Simulation summary

At the r²SCAN+rVV10 level, YbSe4Br6 in P-1 shows a total DOS at the Fermi energy calculated with SOC of 0.52 per eV per atom.

At the r²SCAN level, ordered TiTa0.5Nb0.5 in Cmcm shows an intensity reflection coefficient at 450 nm of 47 %, an intensity reflection coefficient at 550 nm of 48 %, an intensity reflection coefficient at 633 nm of 55 % and an intensity reflection coefficient at 650 nm of 57 %.

At the Boltzmann equation in r²SCAN+rVV10 level, LiPrAg2P2 in P-3m1 (remark: without scattering by electrons) shows a ratio of κL in the most conductive direction to that in the least conductive at 300 K (Boltzmann transport, r²SCAN) of 1.45, a κ_lat along the lowest-conductivity axis (T = 300 K, BTE, r²SCAN) of 1.11 W m⁻¹ K⁻¹ and an average κ_lat (r2SCAN+vdW, 300 K) of 1.45 W m⁻¹ K⁻¹.

According to r²SCAN, HfCoRhPt in Pmmm has a magnetic moment per atom of 0.43 μ_B/atom.

According to DD-r²SCANH with spin-orbit coupling, Na2ZrSnS4 in P2/c has a calculated electronic band gap of 1.69 eV.

According to r²SCAN with HSE06 band edges, substitutional carbon on the oxygen site in zincospiroffite (Zn2Te3O8) (8f site at (0.24, 0.52, 0.46), most favorable growth conditions for the defect) (remark: further charges may be stable) has an E_form at the VBM (q = +1) of 3.54 eV, an E_form at the VBM (q = 0) of 5.99 eV and an E_form at the VBM (q = -1) of 8.42 eV.

According to r²SCAN+rVV10, Cu(100)/HfO2(010) (Pbca) has a minimum atom–atom distance between film and substrate of 1.92 Å and a potential step due to the interface dipole of 0.11 eV.

According to r²SCAN+U, K2CeReO6 in P4mm has a distance to the convex hull of 67 meV per atom and a crystal density of 5.50 g/cc.

According to GGA-PBEsol, the (010) surface of SrFeAlTiN2 in P21/m has a vacuum work function of 2.99 eV.

At the r²SCAN level, BaCaGaGe in Amm2 shows an electronic density of states at the Fermi level N(EF) of 0.34 per eV per atom.

According to HSE, V2CuGa(010) surface in P21/m (4.7 Å slab) (remark: doubtful: it includes the strain energy of another functional's geometry) has a γ_surf of 2.07 J/m².

According to r²SCAN, BaCaGa3 in Cmcm has a Fermi-level DOS projected onto Ba 5d orbitals (per eV per Ba atom) of 0.60, a Fermi-level DOS projected onto Ca 3d orbitals (per eV per Ca atom) of 0.47, a Fermi-level DOS projected onto Ga 4s orbitals (per eV per Ga atom) of 0.010 and a Fermi-level DOS projected onto Ga 4p orbitals (per eV per Ga atom) of 0.70.

At the HSE level, MnVFeSi in F-43m (1 + 1 superlattice) (remark: not the ground state; doubtful) shows a magnetic moment per atom of 1.14 μ_B/atom.

At the GGA-PBEsol level, substitutional antimony on the nickel site in L12 Ni3Ge (x_Sb = 4.17%) shows a mean density of states in a window of roughly ±0.4 eV centred on EF of 0.629 states/eV per atom.

At the r²SCAN level, AlRhO4 in I41md shows a heat of formation of -1.79 eV atom⁻¹.

According to r²SCAN, CsBaBi in P4/nmm has a magnetic moment per atom of 0.00 μ_B/atom.

According to r²SCAN, CsN in Immm has a crystal density of 4.05 g/cc, a formation energy ΔEcp relative to the most competing phases of 61 meV per atom and a cohesive energy Ec of 2.85 eV atom⁻¹.

At the HSE06+SOC level, electrons in InGa2AlO6 in C2/c shows a highest power factor normalised by the relaxation time at 300 K of 2.3 ×10¹⁰ W/(m K² s), a highest power factor normalised by the relaxation time at 600 K of 6.2 ×10¹⁰ W/(m K² s) and a highest power factor normalised by the relaxation time at 900 K of 11 ×10¹⁰ W/(m K² s).

At the r²SCAN with HSE06 band edges level, substitutional fluorine on the oxygen site in SrLu2O4 (strontium lutetium oxide) in Pnma (4c position, (x, y, z) = (0.48, 0.25, 0.28), growth chemical potentials minimizing the defect's E_form) shows an E_form at the VBM (q = +1) of -3.47 eV and an E_form at the VBM (q = 0) of 1.80 eV.

At the r²SCAN+U+rVV10 level, TlCuCoCl4 in I-4 shows a magnetic moment per atom of 0.43 μ_B/atom.

According to r²SCAN+rVV10, AgTe2 in P63/mmc has an interband ε2 at 3 eV of 8.2 and an interband ε2 at 5 eV of 6.1.

According to HSE, Eu4AsS3 in I4/mmm has a calculated energy gap for one spin direction of 1.63 eV.

At the r²SCAN level, SrPt(SO4)2 in C2/m (remark: elastically unstable) shows an elastic stiffness C44 of 36.7 GPa, an elastic stiffness C55 of 15.7 GPa, an elastic stiffness C66 of -11.9 GPa, an elastic stiffness C15 of 3.4 GPa, an elastic stiffness C25 of -10.5 GPa and an elastic stiffness C35 of -12.3 GPa.

At the GGA-PBEsol level, Mn2CoPdNi4 in Pmmm shows a mean density of states in a window of roughly ±0.4 eV centred on EF of 1.214 states/eV per atom, a spin polarization near the Fermi level of 13.82 % and a maximum atom-resolved spin moment of 3.024 Bohr magnetons.

At the r²SCAN+U and HSE06 level, ordered Sr1.5Ca0.5MnO4 in P4mm shows a static dielectric constant κ of 22.7.

At the r²SCAN+rVV10 level, KZnInBr4 in P21/m shows a size of the Zn NMR quadrupolar coupling CQ of 3.26 MHz, a highest nuclear quadrupole resonance frequency of zinc of 0.892 MHz, a principal component of the electric field gradient at the indium site of -1.50 ×10²¹ V/m², an EFG asymmetry parameter η at the In site of 0.26, a size of the In NMR quadrupolar coupling CQ of 28.0 MHz and a highest nuclear quadrupole resonance frequency of indium of 4.64 MHz.

At the r²SCAN level, MgAg4Sb in C2/m shows a CIELAB lightness L* of 87, a CIELAB a* (+ red, − green) of 1, a b* (CIELAB color) of 2 and a C* value in CIELAB color space of 2.

According to r²SCAN, VRhP in Pnma has a principal component of the electric field gradient at the vanadium site of 2.65 ×10²¹ V/m², an EFG asymmetry parameter η at the V site of 0.61, a size of the V NMR quadrupolar coupling CQ of 3.34 MHz, a highest nuclear quadrupole resonance frequency of vanadium of 0.687 MHz, a principal component of the electric field gradient at the rhodium site of -0.46 ×10²¹ V/m² and an EFG asymmetry parameter η at the Rh site of 0.57.

According to r²SCAN, ScMoC2 in R-3m has a mean atomic volume of 11.1 Å3/atom.

According to r²SCAN+rVV10, MnTaSe4 in C2/m has a d ln M/d ln V of 0.43 and a bulk modulus −V(∂P/∂V) of 30.8 GPa.

At the r²SCAN shifted to the HSE06 gap level, Li4CeO4 in Cmcm shows a long-wavelength refractive index of 1.91, a high-frequency dielectric constant of 3.65, a real refractive index (589 nm) of 1.97, a birefringence Δn at long wavelengths of 0.082, a double refraction for 589 nm light of 0.087 and an Abbe value of 18.

At the GGA-PBEsol level, orthorhombic lanthanum titanium trioxide(100) surface (8.4 Å slab) shows a calculated electronic band gap of 0.00 eV. In experiments on bulk LaTiO3 (Pnma), the band gap is 0.1 eV (300 K, optical conductivity).